Q: What does r2SCAN+rVV10 shifted to the HSE06 gap give for LaSnTe3 [C2/m]?
A: The index of refraction at 16° to the a-axis for a wavelength of 589 nm is 4.21, the refractive index at 589 nm for light polarized along b is 4.21 and the refractive index n for 589 nm light polarised at 31° to the c axis is 5.22.

Task: estimate the r2SCAN shifted to the HSE06 gap result for HoB₆O₉(OH)₃ [No. 161].
Answer: ordinary index no at 589 nm (E ⊥ c) 1.59 and refractive index along the c axis at 589 nm 1.62

Task: estimate the r2SCAN+U+rVV10 shifted to the HSE06 gap result for VNCl4 [P-1].
Answer: index of refraction at 33° to the a-axis for a wavelength of 589 nm 2.07, refractive index n for 589 nm light polarised at 47° to the c axis 2.17 and refractive index n for 589 nm light polarised at 52° to the c axis 2.63

Task: estimate the r2SCAN shifted to the HSE06 gap + spin-orbit coupling result for RbK₃Cd₂Pb₂ [No. 6].
Answer: refractive index n for 589 nm light polarised at 52° to the c axis 3.68, refractive index at 589 nm for light polarized along b 3.42 and index of refraction at 38° to the a-axis for a wavelength of 589 nm 2.21

Task: estimate the r2SCAN+U shifted to the HSE06 gap result for K₂WF₇ [No. 15].
Answer: refractive index n for 589 nm light polarised at 7° to the c axis 1.48, refractive index at 589 nm for light polarized along b 1.52 and index of refraction at 589 nm approximately perpendicular to the bc-plane 1.54

Task: estimate the r2SCAN+U shifted to the HSE06 gap result for Sr₂CoRuO₆ [No. 12].
Answer: refractive index at 589 nm for light polarized along b 2.67, refractive index at 589 nm for light polarized nearly perpendicular to the ab plane 2.69 and index of refraction at 3° to the a-axis for a wavelength of 589 nm 3.52

Q: What does r2SCAN shifted to the HSE06 gap give for Rb₂CrF₈ [No. 12]?
A: The refractive index at 589 nm for light polarized along b is 1.54.

Q: What does r2SCAN shifted to the HSE06 gap give for Na₃PuV₂Se₆ [No. 12]?
A: The index of refraction along a at a wavelength of 589 nm is 0.57, the refractive index at 589 nm for light polarized along b is 0.72 and the n(589 nm, E ⊥ ab) is 2.40.

Task: estimate the r2SCAN shifted to the HSE06 gap result for CsNaTc₂O₈ [No. 166].
Answer: ordinary index no at 589 nm (E ⊥ c) 1.96 and refractive index along the c axis at 589 nm 1.95

Q: What does r2SCAN shifted to the HSE06 gap give for α′-Ga₂S₃ [No. 9]?
A: The index of refraction at 28° to the a-axis for a wavelength of 589 nm is 2.42, the refractive index at 589 nm for light polarized along b is 2.45 and the refractive index n for 589 nm light polarised at 59° to the c axis is 2.47.

Q: What does r2SCAN+rVV10 shifted to the HSE06 gap give for CeS2I2 [P-1]?
A: The refractive index n for 589 nm light polarised at 48° to the c axis is 2.56, the refractive index n at 8° from [010] (λ = 589 nm) is 3.17 and the index of refraction at 43° to the a-axis for a wavelength of 589 nm is 3.12.

Q: What does r2SCAN shifted to the HSE06 gap + spin-orbit coupling give for BiInSe₃ [No. 160]?
A: The ordinary index no at 589 nm (E ⊥ c) is 5.24 and the refractive index along the c axis at 589 nm is 5.14.

Q: What does r2SCAN+rVV10 shifted to the HSE06 gap give for CsRbGeSe2S [C2/m]?
A: The refractive index at 589 nm for light polarized along b is 2.09, the index of refraction at 4° to the a-axis for a wavelength of 589 nm is 2.15 and the refractive index at 589 nm for light polarized nearly perpendicular to the ab plane is 2.24.

Task: estimate the r2SCAN shifted to the HSE06 gap result for Ba₂Re₆S₁₁ [No. 167].
Answer: ordinary index no at 589 nm (E ⊥ c) 3.44 and refractive index along the c axis at 589 nm 3.89

Task: estimate the r2SCAN shifted to the HSE06 gap result for FrGdO₂ [No. 194].
Answer: ordinary index no at 589 nm (E ⊥ c) 2.07 and refractive index along the c axis at 589 nm 2.00

Q: What does r2SCAN+rVV10 shifted to the HSE06 gap give for MoTe₂ [No. 187]?
A: The ordinary index no at 589 nm (E ⊥ c) is 5.55 and the refractive index along the c axis at 589 nm is 3.52.
Experimentally, MoTe2 (2H, P63/mmc) has a refractive index of 4.84 (at 1550 nm, in the basal plane, spectroscopic ellipsometry) and a refractive index of 3.3 (at 1550 nm, along c, spectroscopic ellipsometry).

Task: estimate the r2SCAN shifted to the HSE06 gap + spin-orbit coupling result for BaSr₂Po₃ [No. 164].
Answer: ordinary index no at 589 nm (E ⊥ c) 3.17 and refractive index along the c axis at 589 nm 3.20

Q: What does r2SCAN+U shifted to the HSE06 gap give for AgFeO2 [C2/c]?
A: The refractive index at 589 nm for light polarized along b is 2.63, the index of refraction at 589 nm approximately perpendicular to the bc-plane is 2.64 and the refractive index n for 589 nm light polarised at 4° to the c axis is 2.79.

Q: What does r2SCAN shifted to the HSE06 gap give for CaC₂ [No. 139]?
A: The ordinary index no at 589 nm (E ⊥ c) is 1.86 and the refractive index along the c axis at 589 nm is 2.22.
Experimentally, CaC2 (I4/mmm) has a refractive index of 1.75 (tetragonal, at 589 nm, single value) and a refractive index of 1.75.

Task: estimate the r2SCAN shifted to the HSE06 gap result for CaCuO2 [P21/c].
Answer: index of refraction along a at a wavelength of 589 nm 1.92, refractive index at 589 nm for light polarized along b 2.40 and n(589 nm, E ⊥ ab) 2.47

Task: estimate the r2SCAN shifted to the HSE06 gap result for Li₅BiSi₂O₈ [No. 5].
Answer: refractive index n for 589 nm light polarised at 11° to the c axis 1.82, index of refraction at 13° to the a-axis for a wavelength of 589 nm 1.86 and refractive index at 589 nm for light polarized along b 1.87

Task: estimate the r2SCAN+U shifted to the HSE06 gap result for Sr₂BiFeO₅ [No. 36].
Answer: index of refraction along a at a wavelength of 589 nm 2.19, refractive index at 589 nm for light polarized along b 2.09 and refractive index along the c axis at 589 nm 2.14

Q: What does r2SCAN shifted to the HSE06 gap give for GdCm(PO₄)₂ [No. 119]?
A: The ordinary index no at 589 nm (E ⊥ c) is 1.70 and the refractive index along the c axis at 589 nm is 1.76.

Task: estimate the r2SCAN shifted to the HSE06 gap result for GdC₆N₉ [No. 63].
Answer: index of refraction along a at a wavelength of 589 nm 2.24, refractive index at 589 nm for light polarized along b 1.59 and refractive index along the c axis at 589 nm 1.63

Task: estimate the r2SCAN+U shifted to the HSE06 gap result for Zn2FeV3O11 [P-1].
Answer: index of refraction at 36° to the a-axis for a wavelength of 589 nm 2.21, refractive index n at 23° from [010] (λ = 589 nm) 2.28 and refractive index n for 589 nm light polarised at 50° to the c axis 2.29

Task: estimate the r2SCAN+rVV10 shifted to the HSE06 gap result for (H3O)Nd(SO4)2 [P21/c].
Answer: index of refraction at 42° to the a-axis for a wavelength of 589 nm 1.67, refractive index at 589 nm for light polarized along b 1.68 and refractive index n for 589 nm light polarised at 43° to the c axis 1.69

Q: What does r2SCAN shifted to the HSE06 gap give for SrMnHfN₃ [No. 11]?
A: The index of refraction at 26° to the a-axis for a wavelength of 589 nm is 2.52, the refractive index n for 589 nm light polarised at 40° to the c axis is 3.68 and the refractive index at 589 nm for light polarized along b is 4.18.

Task: estimate the r2SCAN+rVV10 shifted to the HSE06 gap result for caledonite (Pb₅Cu₂(CO₃)(SO₄)₃(OH)₆).
Answer: index of refraction along a at a wavelength of 589 nm 1.84, refractive index at 589 nm for light polarized along b 1.82 and refractive index along the c axis at 589 nm 1.80
When it is measured, the refractive index is 1.866 (caledonite, at 589 nm, single value).

Task: estimate the r2SCAN shifted to the HSE06 gap result for PaPuGe₂O₈ [No. 119].
Answer: ordinary index no at 589 nm (E ⊥ c) 2.34 and refractive index along the c axis at 589 nm 2.48

Task: estimate the r2SCAN+U shifted to the HSE06 gap result for V₄O₅F₇ [No. 1].
Answer: refractive index n for 589 nm light polarised at 38° to the c axis 1.91, refractive index n for 589 nm light polarised at 56° to the c axis 2.17 and index of refraction at 17° to the a-axis for a wavelength of 589 nm 2.23

Q: What does r2SCAN+rVV10 shifted to the HSE06 gap give for Cs₃HF₂ [No. 139]?
A: The ordinary index no at 589 nm (E ⊥ c) is 1.64 and the refractive index along the c axis at 589 nm is 1.63.

Task: estimate the r2SCAN shifted to the HSE06 gap result for Sc4Ti3O12 [P-1].
Answer: refractive index n at 37° from [010] (λ = 589 nm) 2.21, refractive index n for 589 nm light polarised at 24° to the c axis 2.27 and index of refraction at 29° to the a-axis for a wavelength of 589 nm 2.29